Computed values

[r2SCAN+rVV10] Ca4LaTe5 (I4/mmm): energy above hull = 18 meV/atom, cohesive energy = 4.45 eV/atom, states at Fermi level = 0.19 per eV per atom, unenhanced Sommerfeld coefficient = 4.5 mJ/(mol K²), density = 4.81 g/cm³, formation energy with spin-orbit coupling = -1.883 eV/atom
[DFT (r2SCAN)] ScZr2Ru4Ga (R-3m): energy above hull = 3 meV/atom, cohesive energy = 6.08 eV/atom, states at Fermi level = 0.48 per eV per atom, unenhanced Sommerfeld coefficient = 9.04 mJ/(mol K²), density = 9.08 g/cm³
[DFT (r2SCAN)] Ca₃Zn₃Al (Cmcm, orthorhombic): energy above hull = 2 meV/atom, cohesive energy = 2.34 eV/atom, states at Fermi level = 0.52 per eV per atom, unenhanced Sommerfeld coefficient = 8.47 mJ/(mol K²), density = 3.43 g/cm³
[DFT (r2SCAN)] Fe₉Ir₃B₄ (Pm, monoclinic): energy above hull = 42 meV/atom, cohesive energy = 5.70 eV/atom, states at Fermi level = 0.50 per eV per atom, unenhanced Sommerfeld coefficient = 18.7 mJ/(mol K²), density = 11 g/cm³, formation energy with spin-orbit coupling = -0.191 eV/atom
[r2SCAN+rVV10] Y₅Bi₄Se (I4/m, tetragonal): energy above hull = 9 meV/atom, cohesive energy = 4.77 eV/atom, states at Fermi level = 0.23 per eV per atom, unenhanced Sommerfeld coefficient = 5.4 mJ/(mol K²), density = 7.61 g/cm³, formation energy with spin-orbit coupling = -1.294 eV/atom
[DFT (r2SCAN)] LaPd₂Sb₂ (P4/nmm, tetragonal): energy above hull = 0.0 meV/atom, cohesive energy = 4.40 eV/atom, states at Fermi level = 0.35 per eV per atom, unenhanced Sommerfeld coefficient = 4.05 mJ/(mol K²), density = 8.61 g/cm³, formation energy with spin-orbit coupling = -0.950 eV/atom [observed: Sommerfeld coefficient = 6.9 mJ/(mol K²) (from the heat capacity)]
[DFT (r2SCAN)] La₂Au₆In (P3̄m1, trigonal): energy above hull = 42 meV/atom, cohesive energy = 4.12 eV/atom, states at Fermi level = 0.46 per eV per atom, unenhanced Sommerfeld coefficient = 9.81 mJ/(mol K²), density = 12.82 g/cm³, formation energy with spin-orbit coupling = -0.702 eV/atom
[DFT (r2SCAN)] Sc3AsSe (P21/m): energy above hull = 76 meV/atom, cohesive energy = 4.83 eV/atom, states at Fermi level = 0.52 per eV per atom, unenhanced Sommerfeld coefficient = 6.15 mJ/(mol K²), density = 4.40 g/cm³
[DFT (r2SCAN)] VPt2Zn (P4/mmm): energy above hull = 0.0 meV/atom, cohesive energy = 5.04 eV/atom, states at Fermi level = 0.36 per eV per atom, unenhanced Sommerfeld coefficient = 3.44 mJ/(mol K²), density = 14.7 g/cm³, formation energy with spin-orbit coupling = -0.642 eV/atom
[DFT (r2SCAN)] V₆NiAu (Pm3̄, cubic): energy above hull = 32 meV/atom, cohesive energy = 4.63 eV/atom, states at Fermi level = 0.98 per eV per atom, unenhanced Sommerfeld coefficient = 18.56 mJ/(mol K²), density = 8.60 g/cm³, formation energy with spin-orbit coupling = -0.134 eV/atom
[DFT (r2SCAN)] TiTa₂Fe₈Al (P3m1, trigonal): energy above hull = 38 meV/atom, cohesive energy = 5.26 eV/atom, states at Fermi level = 0.64 per eV per atom, unenhanced Sommerfeld coefficient = 18.1 mJ/(mol K²), density = 9.32 g/cm³, formation energy with spin-orbit coupling = -0.138 eV/atom
[DFT (r2SCAN)] NiBiAs (P2₁/c, monoclinic): energy above hull = 83 meV/atom, cohesive energy = 3.39 eV/atom, states at Fermi level = 0.43 per eV per atom, unenhanced Sommerfeld coefficient = 3.03 mJ/(mol K²), density = 9.59 g/cm³, formation energy with spin-orbit coupling = -0.085 eV/atom
[r2SCAN+rVV10] Mn₃Te₂Se₄ (P3m1, trigonal): energy above hull = 58 meV/atom, cohesive energy = 3.49 eV/atom, states at Fermi level = 0.36 per eV per atom, unenhanced Sommerfeld coefficient = 7.56 mJ/(mol K²), density = 6.01 g/cm³, formation energy with spin-orbit coupling = -0.585 eV/atom
[DFT (r2SCAN)] MgIn5Ga2 (I4/mmm): energy above hull = 114 meV/atom, cohesive energy = 2.37 eV/atom, states at Fermi level = 0.46 per eV per atom, unenhanced Sommerfeld coefficient = 8.64 mJ/(mol K²), density = 6.43 g/cm³
[r2SCAN+rVV10] HgIrCl₆ (C2, monoclinic): energy above hull = 0.0 meV/atom, cohesive energy = 2.76 eV/atom, states at Fermi level = 0.59 per eV per atom, unenhanced Sommerfeld coefficient = 11.04 mJ/(mol K²), density = 5.05 g/cm³, formation energy with spin-orbit coupling = -0.749 eV/atom
[DFT (r2SCAN)] PdCu₅ (Cmmm, orthorhombic): energy above hull = 2 meV/atom, cohesive energy = 3.99 eV/atom, states at Fermi level = 0.29 per eV per atom, unenhanced Sommerfeld coefficient = 4.08 mJ/(mol K²), density = 9.72 g/cm³
[r2SCAN+rVV10] Y₆InGe₂Se₃ (C2/m, monoclinic): energy above hull = 95 meV/atom, cohesive energy = 5.24 eV/atom, states at Fermi level = 0.34 per eV per atom, unenhanced Sommerfeld coefficient = 9.6 mJ/(mol K²), density = 5.64 g/cm³
[DFT (r2SCAN)] Ag₆Au₃Sn (P2₁/m, monoclinic): energy above hull = 50 meV/atom, cohesive energy = 3.10 eV/atom, states at Fermi level = 0.28 per eV per atom, unenhanced Sommerfeld coefficient = 6.6 mJ/(mol K²), density = 12.51 g/cm³, formation energy with spin-orbit coupling = -0.020 eV/atom
[r2SCAN+rVV10] Nb₂CSe₂ (R3̄m, rhombohedral): energy above hull = 12 meV/atom, cohesive energy = 6.25 eV/atom, states at Fermi level = 0.20 per eV per atom, unenhanced Sommerfeld coefficient = 2.40 mJ/(mol K²), density = 6.76 g/cm³
[DFT (r2SCAN)] Y₂Au₂Al (P4/mbm, tetragonal): energy above hull = 100 meV/atom, cohesive energy = 4.55 eV/atom, states at Fermi level = 0.65 per eV per atom, unenhanced Sommerfeld coefficient = 7.70 mJ/(mol K²), density = 8.81 g/cm³, formation energy with spin-orbit coupling = -0.845 eV/atom
[DFT (r2SCAN)] Ti₆ZnBi₂ (P6̄2m, hexagonal): energy above hull = 36 meV/atom, cohesive energy = 3.98 eV/atom, states at Fermi level = 0.61 per eV per atom, unenhanced Sommerfeld coefficient = 13.05 mJ/(mol K²), density = 7.55 g/cm³, formation energy with spin-orbit coupling = -0.168 eV/atom
[DFT (r2SCAN)] Co6Al5Si (Cmmm): energy above hull = 0.0 meV/atom, cohesive energy = 4.79 eV/atom, states at Fermi level = 0.23 per eV per atom, unenhanced Sommerfeld coefficient = 6.4 mJ/(mol K²), density = 6.39 g/cm³
[DFT (r2SCAN)] YCrB4-type TmAlB₄: energy above hull = 0.0 meV/atom, states at Fermi level = 0.12 per eV per atom, unenhanced Sommerfeld coefficient = 1.68 mJ/(mol K²), density = 6.68 g/cm³
[DFT (r2SCAN)] Ta5Nb4W (P4/mmm): energy above hull = 16 meV/atom, cohesive energy = 7.36 eV/atom, states at Fermi level = 1.25 per eV per atom, unenhanced Sommerfeld coefficient = 29.6 mJ/(mol K²), density = 13.63 g/cm³, formation energy with spin-orbit coupling = -0.013 eV/atom
[DFT (r2SCAN)] Mg₈Ag₂Ga (Immm, orthorhombic): energy above hull = 27 meV/atom, cohesive energy = 2.13 eV/atom, states at Fermi level = 0.28 per eV per atom, unenhanced Sommerfeld coefficient = 7.3 mJ/(mol K²), density = 3.59 g/cm³
[DFT (r2SCAN)] NdAg₂Si₂ (I4/mmm, tetragonal): energy above hull = 0.0 meV/atom, states at Fermi level = 0.21 per eV per atom, unenhanced Sommerfeld coefficient = 2.50 mJ/(mol K²), density = 7.23 g/cm³
[DFT (r2SCAN)] Ti₃Rh₂Cu (P4/mmm, tetragonal): energy above hull = 51 meV/atom, cohesive energy = 5.36 eV/atom, states at Fermi level = 0.76 per eV per atom, unenhanced Sommerfeld coefficient = 10.74 mJ/(mol K²), density = 7.83 g/cm³
[DFT (r2SCAN)] ScHf₂Pt₃ (Pmmn, orthorhombic): energy above hull = 110 meV/atom, cohesive energy = 6.78 eV/atom, states at Fermi level = 0.52 per eV per atom, unenhanced Sommerfeld coefficient = 7.32 mJ/(mol K²), density = 14.72 g/cm³, formation energy with spin-orbit coupling = -1.129 eV/atom
[r2SCAN+U] FePuF₆ (P1̄, triclinic): energy above hull = 74 meV/atom, states at Fermi level = 0.59 per eV per atom, unenhanced Sommerfeld coefficient = 11.04 mJ/(mol K²), density = 5.62 g/cm³, formation energy with spin-orbit coupling = -3.359 eV/atom
[DFT (r2SCAN)] Nb₁₂Sn₃Sb (Pmmm, orthorhombic): energy above hull = 1 meV/atom, cohesive energy = 5.85 eV/atom, states at Fermi level = 1.43 per eV per atom, unenhanced Sommerfeld coefficient = 54.1 mJ/(mol K²), density = 8.89 g/cm³, formation energy with spin-orbit coupling = -0.261 eV/atom
[DFT (r2SCAN)] Nb₈Co (I4/mmm, tetragonal): energy above hull = 21 meV/atom, cohesive energy = 6.25 eV/atom, states at Fermi level = 0.89 per eV per atom, unenhanced Sommerfeld coefficient = 18.99 mJ/(mol K²), density = 8.59 g/cm³
[DFT (r2SCAN)] Ti₈Co₃Ag (P4/mmm, tetragonal): energy above hull = 9 meV/atom, cohesive energy = 4.75 eV/atom, states at Fermi level = 0.67 per eV per atom, unenhanced Sommerfeld coefficient = 19.0 mJ/(mol K²), density = 6.12 g/cm³